Calculated properties

Compound; Symmetry; Functional; Result; experimental value
Rb3LiU2S6; C2/m; HSE; computed least direct gap 2.38 eV; -
NaLi2I2Br; Cmc21; HSE; "computed least direct gap 5.16 eV; computed band gap with spin-orbit coupling 4.84 eV; computed least direct gap with spin-orbit coupling 4.84 eV"; -
Rb2Pb2TeO6; C2/m; HSE; "computed least direct gap 2.59 eV; computed band gap with spin-orbit coupling 2.43 eV; computed least direct gap with spin-orbit coupling 2.43 eV"; -
Th3PoO8; Cm; r²SCAN; computed least direct gap 4.27 eV; -
GeS; Fddd; HSE; "computed least direct gap 1.34 eV; computed band gap with spin-orbit coupling 1.18 eV"; "GeS (Pnma): smallest direct gap = 1.59 eV (single crystal, 295 K, photoreflectance); GeS (orthorhombic, Pnma): band gap = 1.8 eV"
CsCuPuS3; Cmcm; r²SCAN+rVV10; "computed least direct gap 0.48 eV; computed band gap with spin-orbit coupling 0.23 eV"; -
Rb2AuI; R-3m; HSE; "computed least direct gap 3.54 eV; computed band gap with spin-orbit coupling 3.46 eV; computed least direct gap with spin-orbit coupling 3.49 eV"; -
Fr2NpI6; Fm-3m; r²SCAN+rVV10; "computed least direct gap 1.46 eV; computed band gap with spin-orbit coupling 1.25 eV"; -
KCaHF2; P4/mmm; HSE; "computed least direct gap 6.15 eV; computed band gap with spin-orbit coupling 5.66 eV"; -
Li5NCl2; R-3m; GW (G0W0@r²SCAN); "computed least direct gap 4.05 eV; quasiparticle weight at valence top 0.75; quasiparticle weight at conduction bottom 0.83"; -
Rb6Mn3Cl14; P3; HSE; computed least direct gap 1.25 eV; -
Rb2TlCo2F7; Imm2; HSE; "computed least direct gap 5.12 eV; computed band gap with spin-orbit coupling 5.09 eV"; -